Computed values

compound, symmetry, system, theory, Pourbaix decomposition energy at pH 7 and 1.23 V [eV/atom], "fraction of atoms, not counting oxygen and hydrogen, that pass into solution or the gas phase at pH 7 and a potential of 1.23 V [%]", volume ratio of oxygen-containing solid products to the parent phase at pH 7 and 1.23 V
Ni2PtGa, P4/mmm, pH: 7, "a Pourbaix diagram (r²SCAN, with tabulated energies of ions and oxides)", 2.45, 12, 2.0